Simulation summary

At the r²SCAN level, TiNbN$_{2}$ [P4/mmm] shows a real part ε$_{1}$ of the complex permittivity for 633 nm light of -18 and an imaginary dielectric function ε$_{2}$(633 nm) of 3.6.
According to r²SCAN, TiMoGe4 [Cmmm] has a per-atom electron population of the occupied Ge(4p) states of 2.7 and a band center ε_4p − E$_{F}$ of occupied Ge states of -3.68 eV.
According to r²SCAN, BaPd$_{3}$Au$_{2}$ [P6/mmm] has a total DOS at the Fermi energy calculated with SOC of 0.55 per eV per atom.
At the PET-OMat-S (machine-learned potential) level, ordered Ag2CdGeSe0.5S0.5Te3 [Pm] shows a compression modulus of 38 GPa.
According to r2SCAN+U, Cs$_{3}$LiPu$_{2}$Br$_{9}$ [P-3m1] has a spin polarization of the current of 100 %.
At the r2SCAN+SOC level, CsRb$_{2}$Ga$_{9}$ [I-4m2] shows a valence-band spin splitting Δ$_{v}$ of 25 meV, a spin-splitting energy ΔE (CB) of 0.00 meV and a CB spin-splitting coefficient α of 0.16 eV Å.
At the r²SCAN level, Y$_{2}$CuSe$_{4}$ [P2$_{1}$/m] shows an average volume of yttrium atoms by Bader partitioning of 15.4 Å^3, an average volume of copper atoms by Bader partitioning of 12.9 Å^3 and an average volume of selenium atoms by Bader partitioning of 28.4 Å^3.
At the r²SCAN level, K$_{3}$CdZn$_{2}$F$_{9}$ [P-3m1] shows an electron effective mass m* of 0.48 m_0.
According to MGGAC, BeAg2TiSe4 [I-42m] has an electron effective mass m* of 2.55 m_0.
According to r2SCAN+rVV10, In$_{2}$SnSe$_{5}$ [P1] has a minimum indium–selenium bond distance d$_{min}$ of 2.49 angstrom and a minimum tin–selenium bond distance d$_{min}$ of 2.49 angstrom.
At the PET-OMat-S (machine-learned potential) level, NiAs-type PtSb shows a cell volume per atom of 21.4 Å³/atom. In experiments on PtSb (P63/mmc), the volume is 20.10 Å³/atom (diffraction).
At the r²SCAN level, V$_{4}$GaSn [P4/mmm] shows a ρ × λ (worst axis) of 131 ×10⁻¹⁶ Ω m².
At the r2SCAN+U level, Ba2MoO4 [Immm] shows a net magnetic moment μ of 0.00 μ_B/atom.
At the r²SCAN level, NaCa$_{3}$PtO$_{6}$ [R-3c] shows a total DOS at the Fermi energy calculated with SOC of 0.33 per eV per atom and a SOC-corrected cohesive energy of 4.95 eV atom⁻¹.
At the r²SCAN level, Na2CdGe2Se6 [Cc] shows a cell volume per atom of 28.0 Å³/atom. Measurements on Na2CdGe2Se6 (Cc) find a volume of 27.11 Å³/atom (296 K, diffraction).
At the r²SCAN level, Y$_{3}$Ge$_{2}$Si$_{2}$ [C2/m] shows a formation energy from the elements of -0.81 eV atom⁻¹.